Calculations on YNb₃S₆ (P6₃/mcm, no. 193) with r2SCAN yield an atomic volume of 20.2 Å^3/atom.

With rVV10, we obtain for C28H18N2O2 (P21/c) an atomic volume of 9.3 Å^3/atom. When it is measured, the volume is 9.75 Å³/atom (296 K, diffraction).